DFT results

NaAsCO [R3m] was studied in PBE0, where its calculated energy gap equals 4.34 eV.

Bi₂PtTeSe₄ [P3m1] (temperature: 300) was studied in Boltzmann equation in r2SCAN+D4, where its κ_l,avg (300 K, phonon BTE, r2SCAN) equals 4.58 W/(m·K).

AlCl₃ (aluminium chloride) [P6₃/mmc] was studied in r2SCAN+rVV10, where its V/N equals 26.9 Å³ per atom. In experiments on AlCl3 (C2/m), the volume is 22.09 Å³/atom (diffraction).

ThCr2Si2-type BaRu₂As₂ [I4/mmm] was studied in r2SCAN meta-GGA, where its ρ_ph(300 K) along the most conductive axis equals 24.89 μΩ cm.

Within r2SCAN+rVV10, Ba₂SbCl [P2₁/c] is found to have a density ρ of 4.58 g/cm3, an E_hull (compound itself excluded from the hull) of 52 meV per atom and a cohesive energy (E_coh) of 4.09 eV/atom.

Hg₂GeSe₄ [I4̄] was studied in r2SCAN+rVV10, where its effective mass of electrons equals 0.10 mₑ.

Within DFT (PBE), rhombohedral ScCuO₂ is found to have a V/N of 13.0 Å³ per atom. In the lab, it shows a volume of 12.75 Å³/atom (diffraction).

HgCd₂ [Fmm2] was studied in r2SCAN+rVV10, where its density ρ equals 10.61 g/cm3, its cohesive energy (E_coh) equals 1.12 eV/atom and its density of states at the Fermi energy equals 0.294 per eV per atom.

Within r2SCAN meta-GGA, Mn₄CoGa [Pmn2₁] is found to have a largest atomic magnetic moment of 3.62 μB, a magnetization of 0.00 T, a magnitude of the spin polarisation P at the Fermi energy of 0.0 % and an energy of the lowest non-ferromagnetic order relative to the ferromagnetic state of -169 meV per magnetic atom.

Within DFT (PBE), B1 scandium mononitride is found to have a V/N of 11.5 Å³ per atom. Experimentally, it has a volume of 11.46 Å³/atom (diffraction).

Within r2SCAN meta-GGA, Na₂Mo₆O₁₇ [Immm] is found to have a V/N of 12.4 Å³ per atom.

Within r2SCAN+rVV10, Li₂ZnI₄ (lithium zinc iodide) [I4̄] is found to have a shear modulus G of 7.1 GPa and an E of 18.4 GPa.